Simulation summary

| Compound | Space group | System | measured | Functional | Remark | Result |
|---|---|---|---|---|---|---|
| A15 Nb3Te(100)/triclinic HfZrO4(001) [baddeleyite (001)] junction | - | - | - | r2SCAN+rVV10 | - | d_min (film–substrate) 2.11 Å; potential step due to the interface dipole -0.430 eV |
| HgCdS2 | Pna21 | neutral Hg vacancy, Hg-rich | - | r2SCAN+rVV10 | - | net magnetic moment change Δμ 0.0 Bohr magnetons |
| As1 Bi1 K2 Yb2 | P4mm | - | - | r2SCAN+rVV10 | - | density-of-states mass of conduction electrons 0.70 m_e; effective density of states at the conduction band edge at 300 K 1.5e+19 per cm³; energy distance from the lowest conduction band to the next 0.25 eV; ΔE(VB1–VB2) 0.00 eV |
| In1 Pt6 Sc5 | Immm | - | - | DFT-r2SCAN | - | worst-axis ρ0λ 17.0 ×10⁻¹⁶ Ω m² |
| tetragonal CuAlS2(110) on a pyrochlore Lu2Sn2O7(110) substrate | - | - | - | r2SCAN+rVV10 with HSE06 band edges | - | valence band discontinuity ΔEv (positive if higher in CuAlS2) 2.50 eV; conduction band discontinuity ΔEc (positive if higher in CuAlS2) 1.18 eV |
| Ca2 O7 Ta2 | Imma | - | Ca2 O7 Ta2 (Fd-3m): volume 12.67 Å³/atom (diffraction) | DFT-r2SCAN | - | volume per atom 13.0 Å3/atom |
| Ca1 Ga4 Ir1 Rh2 | R-3m | - | - | DFT-r2SCAN | - | L* value 78; colour parameter a* -2; b* coordinate in CIELAB colour space 8; chroma (C*ab) 9 |
| Ga1 Rb1 Sb4 | Pnma | temperature: 300 | - | r2SCAN+rVV10 | - | lattice thermal conductivity along the most conductive direction at 300 K (BTE, r2SCAN) 3.52 W m⁻¹ K⁻¹; lattice contribution to the thermal conductivity at 300 K (directional average, single isotope per element, r2SCAN + BTE) 1.71 W m⁻¹ K⁻¹; relative weight of four-phonon processes in the scattering of heat-conducting phonons at 300 K (r2SCAN Boltzmann transport) 13.7 %; MFP below which phonons contribute 50% of κ_lat at 300 K (r²SCAN, BTE) 19.2 nm; κ_lat along the a axis at 300 K from the phonon Boltzmann equation in r2SCAN 0.80 W m⁻¹ K⁻¹; component of the lattice thermal conductivity tensor along b at 300 K (DFT-r2SCAN, BTE) 3.52 W m⁻¹ K⁻¹ |
| Zr2O(AsO4)2 | Cmce | at 600 K | - | DFT-r2SCAN | - | 50% quantile of the κL-weighted phonon frequency distribution for a 100 nm grain size 91 cm^-1; 90% quantile of the κL-weighted phonon frequency distribution for a 100 nm grain size 423 cm^-1 |
| NaMnPuCl6 | P-31c | - | - | r2SCAN+U | - | calculated electronic band gap 2.02 eV |
| Rb2 Te3 | Pnma | Sb substituting for Te, 4c site at fractional coordinates (0.38, 0.25, 0.17), growth optimized for forming this defect | - | r2SCAN+rVV10 with HSE06 band edges | - | defect formation enthalpy with the Fermi energy at midgap 0.61 eV |
| Ce1 In2 Pt2 | P21/m | - | - | DFT-r2SCAN | - | volume per atom 21.1 Å3/atom |
| Cd1 O3 Zn2 | P3m1 | (10-10) biaxial strain, ε = +0.75% | - | DFT-PBEsol | - | calculated electronic band gap 0.00 eV |
| Bi2 Te3 | C2/m | - | Bi2 Te3 (rhombohedral tetradymite, R-3m): electron mass 0.25 m_e (single crystal, in the basal plane, 300 K, time-resolved ARPES) | r2SCAN+rVV10 | - | electron effective mass at 7° from [10−1] 0.060 m_e; me* along b 1.2 m_e; electron effective mass at 14° from [101] 1.4 m_e |
| V2P2O7 | C2/c | - | - | DFT-r2SCAN | - | formation enthalpy -2.40 eV atom⁻¹ |
| Al2 Ba3 Sb4 | C2/m | - | - | r2SCAN+rVV10 | - | electric field gradient Vzz at Al -1.30 ×10²¹ V/m²; EFG asymmetry parameter η at the Al site 0.12; Al quadrupolar coupling magnitude 4.60 MHz; highest ν_NQR(Al) 1.37 MHz |
| VP2S6 | P1 | - | - | r2SCAN+rVV10 | - | shear modulus 17.3 GPa; Young modulus 42.3 GPa; Poisson's ratio (μ) 0.22; mass density 2.66 g/cc; B 21.2 GPa; Ranganathan–Ostoja-Starzewski anisotropy index 3.3 |
| Co1 Ga1 Zn1 | Pmmm | - | - | DFT-r2SCAN | - | optical reflectivity R at 450 nm 40 %; optical reflectivity R at 550 nm 48 %; optical reflectivity R at 633 nm 52 %; optical reflectivity R at 650 nm 53 % |
| Al1 In1 Se2 Te2 Zn1 | P1 | - | - | r2SCAN+rVV10 | - | Zn root mean square displacement (1D RMSD) at 298 K 0.124 Å; In root mean square displacement (1D RMSD) at 298 K 0.117 Å; Al root mean square displacement (1D RMSD) at 298 K 0.109 Å; Te root mean square displacement (1D RMSD) at 298 K 0.109 Å; Se root mean square displacement (1D RMSD) at 298 K 0.110 Å |
| normal spinel Mg2TiO4 | - | Mg interstitial | - | r2SCAN with HSE06 band edges | further charges may be stable | zero-phonon energy for hole capture at a centre of charge +1 3.30 eV; Franck–Condon shift for hole capture at charge +1 0.99 eV; mean phonon energy Eph for capture of a hole by the +1 charge state 78 meV; Huang–Rhys factor (lower bound) for hole capture in the +1 charge state 12.8; classical barrier for nonradiative hole capture in charge state +1 1.33 eV; free-to-bound emission peak (radiative hole capture, initial q = +1) 2.30 eV |
| Am1 Ba1 K1 O6 W1 | F-43m | - | - | DFT-HSE06 | - | calculated electronic band gap 2.15 eV |
| Al5 C3 N1 | P63/mmc | Ni substituting for Al, crystallographic site 4f, x/a = 1/3, y/b = 2/3, z/c = 0.05 | - | r2SCAN with HSE06 band edges | - | transition level ε(−2/−3) measured from the VBM 2.15 eV; transition level ε(−2/−3) measured down from the CBM 0.17 eV |
| Al2 La1 Pd2 | P4/nmm | (001) face, outermost layer La, subsurface Pd | - | DFT-r2SCAN | - | WF 2.18 eV |
| B1 Ge2 Ru3 Zr3 | P-62m | - | - | DFT-r2SCAN | - | L* value 79; colour parameter a* 0.00; b* coordinate in CIELAB colour space 5; chroma (C*ab) 5 |
| Fe13Co3 | Amm2 | - | - | r2SCAN + SOC | - | magnetization due to electron spin 2.51 T |
| Al1 Ge1 Sc1 | P4/nmm | neutral Al monovacancy, 24-atom supercell, referenced to the pure elements | - | DFT-r2SCAN | - | ΔEf 0.42 eV |
| Cs3 Ho1 Pm2 S6 | C2/m | - | - | r2SCAN+rVV10 | - | average QTAIM atomic volume of Cs 35.6 Å3; average QTAIM atomic volume of Pm 18.6 Å3; average QTAIM atomic volume of Ho 15.6 Å3; average QTAIM atomic volume of S 32.7 Å3 |
| Ce1 Li1 O1 Se1 | P4/nmm | - | - | DFT-r2SCAN | - | 4p orbital population per Se atom (occupied states) 5.1; band center ε_4p − E_VBM of occupied Se states -3.49 eV |
| tetragonal Ir3Si(101)/orthorhombic GdAlO3(110) junction | - | - | - | r2SCAN+rVV10 | - | d_min (film–substrate) 1.72 Å; potential step due to the interface dipole 1.29 eV |
| Bi2 O12 S3 | C2/c | free holes | - | HSE06 + SOC | - | maximum power factor divided by relaxation time at 300 K 15 ×10¹⁰ W/(m K² s) |
| Hg1 Ra2 Sb2 | Ibam | - | - | r2SCAN+rVV10 | - | electric field gradient Vzz at Ra 9.38 ×10²¹ V/m²; EFG asymmetry parameter η at the Ra site 0.89; electric field gradient Vzz at Sb -23.2 ×10²¹ V/m²; EFG asymmetry parameter η at the Sb site 0.17; Sb quadrupolar coupling magnitude 304 MHz; highest ν_NQR(Sb) 90.7 MHz |
| Cl1 Cu1 Nb1 O3 | P-1 | - | - | DFT-HSE06 | - | maximum magnitude of the atomic-sphere moment μ(Cu) 0.74 Bohr magnetons |